Calculated properties

F1 Pr1 S1 (No. 129), conduction-band electrons by HSE → Seebeck coefficient at 600 K (doping 1e+18 per cm³) -473 μV/K, Seebeck coefficient at 600 K (doping 1e+19 per cm³) -278 μV/K, Seebeck coefficient at 600 K (doping 1e+20 per cm³) -109 μV/K
4H-SiC, phosphorus at the silicon position adjacent to chlorine at the carbon position by r²SCAN (remark: Cl_C–P_Si(+4) may not be converged) → lowest energy found relative to the nearest pair (charge +4, 3.61 Å apart) -0.70 eV, lowest energy found relative to the nearest pair (charge +4, 3.62 Å apart) -0.73 eV
K2 P2 S7 Sc1 (No. 2) by r²SCAN+rVV10 → elastic constant (C45) 0.0 GPa, elastic constant (C46) -1.1 GPa, elastic constant (C56) 2.4 GPa
Ag1 Ga5 In4 (No. 5) by r²SCAN → electrons per atom (filled shells, Ag 4d) 9.7, band centre from the Fermi level (filled shells, Ag 4d) -5.51 eV, electrons per atom (filled shells, In 5s) 1.2, band centre from the Fermi level (filled shells, In 5s) -4.83 eV, electrons per atom (filled shells, In 5p) 1.7, band centre from the Fermi level (filled shells, In 5p) -3.78 eV
beta-CaB₄O₇ by r²SCAN (remark: signs depend on the cell's orientation) → electrons' part of the Pockels coefficient (r13) -0.41 pm/V, electrons' part of the Pockels coefficient (r23) -0.30 pm/V, electrons' part of the Pockels coefficient (r51) -0.41 pm/V, electrons' part of the Pockels coefficient (r42) -0.30 pm/V, electrons' part of the Pockels coefficient (r33) 0.62 pm/V
CmHPo (No. 187) by r²SCAN → electrons per atom (filled shells, Cm 6d) 2.1, band centre from the valence band top (filled shells, Cm 6d) -2.34 eV, electrons per atom (filled shells, Cm 5f) 7.1, band centre from the valence band top (filled shells, Cm 5f) -3.01 eV, electrons per atom (filled shells, H 1s) 1.2, band centre from the valence band top (filled shells, H 1s) -3.13 eV
Cr3 Pd5 Pt2 (No. 123) by GGA-PBEsol → density 13.13 g/cm³, mean distance to the nearest neighbour 2.611 Å, lattice constant a 2.663 Å, lattice constant c 19.23 Å, mean distance from the Cr site to its 12 nearest neighbours 2.630 Å
Na2 Nb1 O4 Rb1 (No. 121) by HSE06+BSE → binding energy of the lowest direct exciton 1.464 eV, energy of the lowest bright exciton 4.626 eV, refractive index at 589 nm with excitons 1.808
V (No. 223) by optB86b-vdW → volume 13.4 Å³/atom; vs expt.: V (Im-3m): volume 13.85 Å³/atom (diffraction)
C₁₂H₂₄Br₂FeN₂₄O₆ (No. 2) by r²SCAN+rVV10 → theoretical least direct gap 0.63 eV
F7 Mo1 Sr1 (No. 4) by r²SCAN+U → effective density of valence states at 300 K 2e+21 per cm³, distance to the next valence band of its spin 0.00 eV, distance to the valence top of the other spin 2.16 eV
Rh1 Ta1 (No. 123) by r²SCAN → absorption of a small sphere in water (400 to 700 nm) 11 μm²/μm³, absorption of a small sphere in water (700 to 1350 nm) 6.3 μm²/μm³
Sb2AsS2 (C2/m), +1.5% biaxial strain in the (001) plane by HSE06+D3 → theoretical smallest direct gap 0.757 eV, energy relative to the unstrained cell 2.333 meV/atom, mean in-plane stress, positive in tension 1.051 GPa
Be2C (Fm-3m), (111) surface by r²SCAN → surface ionization energy 3.49 eV
α-quartz SiO₂, zirconium at the silicon position adjacent to zirconium at the silicon position by PBE0 → transition level above valence band (+1/0) 1.12 eV, transition level above valence band (0/-1) 7.36 eV
Pb3 Te7 Zn4 (No. 8) by SG4 → theoretical band gap 0.88 eV
Am1 Ba4 O5 (No. 79) by r²SCAN → plasma frequency 0.49 eV, rms Fermi velocity 1.20 ×10⁵ m/s, resistivity times mean free path 351 ×10⁻¹⁶ Ω m², lowest plasma frequency 0.32 eV, highest plasma frequency 0.56 eV, resistivity times mean free path along best axis 277 ×10⁻¹⁶ Ω m²
I6 Na1 Pu1 Tl2 (No. 146) by r²SCAN+rVV10 → nearest neighbours (Pu–I) 3.08 Å, nearest neighbours (Na–I) 3.12 Å, nearest neighbours (Tl–I) 3.47 Å
Ag1 F6 Ni1 Ru1 (No. 163) by r²SCAN+U → energy above hull 56 meV/atom, density 4.99 g/cm³
1T-HfS2 (P-3m1), +1% biaxial strain in the (0001) plane by LDA → lowest optical phonon at the zone centre (negative if imaginary) 153.5 cm⁻¹
Cs2 F4 O2 Os1 (No. 12), +1.2% axial strain in the [001] direction by r²SCAN → longest distance from O to its first shell of neighbours 1.737 Å, mean transverse strain -0.291 %
RuB2 (Pmmn) by MACE-MPA-0 (machine-learned potential) → formation energy -0.31 eV/atom
La2Ir4AuSb3 (P-4m2) by r²SCAN → states at the Fermi level per eV per atom of its element (La 5d) 0.32, states at the Fermi level per eV per atom of its element (La 4f) 0.063, states at the Fermi level per eV per atom of its element (Ir 5d) 0.35, states at the Fermi level per eV per atom of its element (Au 5d) 0.096, states at the Fermi level per eV per atom of its element (Sb 5s) 0.013, states at the Fermi level per eV per atom of its element (Sb 5p) 0.17
Ca1 Ga3 Ir1(100) surface (No. 107), film 8.4 angstroms in thickness by optB88-vdW (remark: doubtful: it includes the strain energy of another functional's geometry) → surface energy 0.94 J/m2
Bi1 O6 Ru1 Sr2 (No. 14), T = 300 K by r²SCAN → lattice thermal conductivity 1.4 W/(m K), isotopically pure lattice thermal conductivity 1.4 W/(m K), lattice thermal conductivity in 100 nm grains 1.3 W/(m K), lattice thermal diffusivity 0.57 mm²/s, isochoric heat capacity 2.47 MJ/(m³ K), heat capacity weighted anharmonic linewidth percent of frequency 6.5
Ag1 Ca2 Ir1 (No. 123), 193Ir Mössbauer spectrum by r²SCAN → isomer shift against Ir metal (Ir) 1.26 mm/s
Cr1 O6 Sr1 Te1 (No. 149) by r²SCAN → mean on site force constant (Sr) 94 N/m, mean on site force constant (Cr) 443 N/m, mean on site force constant (Te) 723 N/m, mean on site force constant (O) 234 N/m
Li3TaO4 (P2/c), at 300 K by r²SCAN → lattice thermal conductivity 2.8 W/(m K), isotopically pure lattice thermal conductivity 2.8 W/(m K), lattice thermal conductivity in 100 nm grains 2.1 W/(m K), lattice thermal diffusivity 0.85 mm²/s, isochoric heat capacity 3.35 MJ/(m³ K), heat capacity weighted anharmonic linewidth percent of frequency 4.6
MgGeAs₂(110) [I4̄2d] on a Sr₂Sn(001) [Pnma] substrate by r²SCAN+rVV10 → work of separation 1.24 J/m², shortest distance across 2.68 Å, interface dipole 1.54 eV
Au2 O10 Se3 (No. 36), strontium at the gold position by r²SCAN+rVV10 with HSE06 band edges (remark: further charges may be stable) → unpaired electrons (charge 0) 1, unpaired electrons (charge -1) 0.00
m-ZrO₂, zirconium vacancy adjacent to titanium at the zirconium position by HSE (remark: some electrons of Ti_Zr–v_Zr(-5) may be the host's own; Ti_Zr–v_Zr(-5) may not be converged; Ti_Zr–v_Zr can rearrange into a lower defect) → net spin moment (charge -5) 1 μB
C24H23NO5S (P1) by r²SCAN+rVV10 shifted to the HSE06 gap → refractive index at long wavelengths 1.78, electronic permittivity 3.15, refractive index at 589 nm 1.83, birefringence at long wavelengths 0.303, birefringence at 589 nm 0.362, Abbe number 16